[experimental] USiS (P4/nmm, Z = 2, diffraction): unit-cell volume = 117.6 Å³
[experimental] C18H15Cl6NO5 (P1, Z = 1, 298 K, diffraction): unit-cell volume = 533.6 Å³
[experimental] Bi2Se3 (R-3m, hexagonal axes, 15 atoms per cell): unit-cell volume = 424.7 Å³
[experimental] Cs3Cr2Br9 (P63/mmc, 28 atoms per cell): unit-cell volume = 912.4 Å³
[experimental] TbNiAl2 (Cmcm, 16 atoms per cell, polycrystal, X-ray powder diffraction): unit-cell volume = 285.9 Å³
[experimental] SmRh2 (MgCu2 type, Fd-3m, 24 atoms per cell, Rh-rich): unit-cell volume = 420.5 Å³
[experimental] Cs6Cl4O (R-3c, hexagonal axes, 66 atoms per cell, diffraction): unit-cell volume = 2520 Å³
[experimental] Mn0.25NbS2 (alloy, hexagonal, P63/mmc, Z = 8, powder, 293 K, neutron diffraction): unit-cell volume = 481.3 Å³
[experimental] ReSi2 (C11, CaC2 type, I4/mmm, 6 atoms per cell): unit-cell volume = 74.47 Å³
[experimental] TiO2 (P42/mnm, Z = 2, powder, X-ray diffraction): unit-cell volume = 62.36 Å³
[experimental] VO (B1, Fm-3m, Z = 4): unit-cell volume = 69.93 Å³
[experimental] CrSi2 (hexagonal CrSi2 type, P6222, Z = 3, 300 K): unit-cell volume = 108.2 Å³